Calculated properties

Crystal; Symmetry; Theory; Remark; Result; lab value
tetragonal Ca(AsF6)2 (calcium hexafluoroarsenate); P-4m2, No. 115; GW (G0W0 from r2SCAN); -; "theoretical least direct gap 11.18 eV; quasiparticle weight at valence top 0.82; quasiparticle weight at conduction bottom 0.87; theoretical band gap with spin-orbit coupling 11.14 eV; theoretical least direct gap with spin-orbit coupling 11.17 eV"; -
ilmenite-type MgMnO3; -; r2SCAN+U; -; theoretical least direct gap 2.70 eV; -
monoclinic MnPaP2N6; C2/c, No. 15; r²SCAN; -; "theoretical least direct gap 0.99 eV; theoretical band gap with spin-orbit coupling 0.83 eV"; -
Ba2AsP; Cm; r2SCAN+rVV10; -; theoretical least direct gap 0.18 eV; -
beta-yttrium fluoride; -; HSE; -; "theoretical least direct gap 10.26 eV; theoretical band gap with spin-orbit coupling 10.25 eV"; -
Li3Ni3MnO8; P-1; HSE; -; theoretical least direct gap 2.15 eV; -
monoclinic Tl2PaU2Se6; C2/m, No. 12; HSE; -; theoretical least direct gap 1.16 eV; -
Ca2MgZnAs2I2; P3m1; HSE; -; "theoretical least direct gap 1.96 eV; density 3.95 g/cm³"; -
TlAgMg2S4; I-42m; HSE; -; "theoretical least direct gap 2.03 eV; theoretical band gap with spin-orbit coupling 2.04 eV; theoretical least direct gap with spin-orbit coupling 2.04 eV"; -
monoclinic Tl3ErSc2Se6; C2/m, No. 12; r2SCAN+rVV10; 4f levels left out; "theoretical least direct gap 1.42 eV; theoretical band gap with spin-orbit coupling 0.91 eV; theoretical least direct gap with spin-orbit coupling 1.29 eV"; -
Ti2SnO6; P-31m; HSE; -; "theoretical least direct gap 3.97 eV; theoretical band gap with spin-orbit coupling 3.47 eV; theoretical least direct gap with spin-orbit coupling 3.97 eV"; -
K2PbNpO6; Fm-3m; HSE; -; theoretical least direct gap 2.62 eV; -
YMnO3; P63cm; HSE; -; theoretical least direct gap 2.59 eV; optical gap 1.35 eV (powder, absorption edge)
C4H8Li2N8O10; P-1; HSE; -; "theoretical least direct gap 4.01 eV; theoretical band gap with spin-orbit coupling 3.71 eV"; -
orthorhombic Rb2MgTe2; Ibam, No. 72; HSE; -; "theoretical least direct gap 3.23 eV; theoretical band gap with spin-orbit coupling 2.97 eV"; -
monoclinic KTl2InBr4; P2/m, No. 10; HSE; -; "theoretical least direct gap 2.33 eV; theoretical band gap with spin-orbit coupling 2.17 eV; theoretical least direct gap with spin-orbit coupling 2.17 eV"; -